First-principles data

At the r²SCAN level, orthorhombic AlSc2Si in Amm2 shows a net magnetization of 0.0 μB/atom.
According to r²SCAN, monoclinic Ti9S10 in Cm has a net magnetization of 0.0 μB/atom.
According to r²SCAN, orthorhombic RhNiCoTi in Pmmm has a net magnetization of 0.4 μB/atom.
At the GGA-PBEsol level, tetragonal FeMn2B2 in P4/mbm shows a net magnetization of 0.9 μB/atom.
At the r²SCAN level, monoclinic RuMgCa2O6 in C2/m shows a net magnetization of 0.2 μB/atom.
At the r²SCAN level, tetragonal In16Fe3Sc4 in P4/mmm shows a net magnetization of 0.0 μB/atom.
According to r2SCAN+rVV10, monoclinic C14H8ClCuN5O4 in Cc has a net magnetization of 0.0 μB/atom.
At the r²SCAN level, Co8Rh15VS32 in R-3m (remark: the magnetic order is undecided) shows a net magnetization of 0.0 μB/atom.
At the r²SCAN level, rhombohedral EuScB2O6 in R-3 shows a net magnetization of 0.6 μB/atom.
Experiment gives NiEuGe3 (I4mm) a saturation moment per atom of 1.4 μB (BaNiSn3-type tetragonal, single crystal, in a saturating field, 1.8 K, single-crystal magnetisation). According to r²SCAN, tetragonal NiEuGe3 in I4mm has a net magnetization of 0.0 μB/atom.
According to r²SCAN, tetragonal IrPb2O4 in P42/mbc has a net magnetization of 0.0 μB/atom.
According to revTPSS, orthorhombic Ni3B in Pnma has a net magnetization of 0.0 μB/atom.